DFT results

CaSe [P63/mmc] by HSE06 → ω<sub>max</sub>(Γ) in HSE06 without LO-TO splitting 287 cm^-1, HSE06 integrated intensity of the strongest infrared band 377 km/mol per formula unit, volume-normalised total infrared band strength at the HSE06 level 11.12 km/mol per Å³, fraction of the total IR intensity in the strongest line (HSE06) 64 %, position of the strongest IR peak (HSE06) 169 cm^-1 [experiment: CaSe (Fm-3m): highest zone-centre phonon 168 cm⁻¹ (single crystal, infrared reflection)]
double perovskite La<sub>2</sub>NiTiO<sub>6</sub> by HSE06 → ω<sub>max</sub>(Γ) in HSE06 without LO-TO splitting 724 cm^-1, HSE06-calculated scattering efficiency S of the strongest Raman band above 50 cm⁻¹ 118.1 10⁻⁹ per cm and steradian, total Raman scattering efficiency above 50 cm⁻¹ (HSE06, LO modes excluded) 631.9 10⁻⁹ per cm and steradian, strongest-peak-to-total Raman area ratio A<sub>peak</sub>/A<sub>total</sub> (HSE06) 19 %, ω of the strongest Raman mode in HSE06 724 cm^-1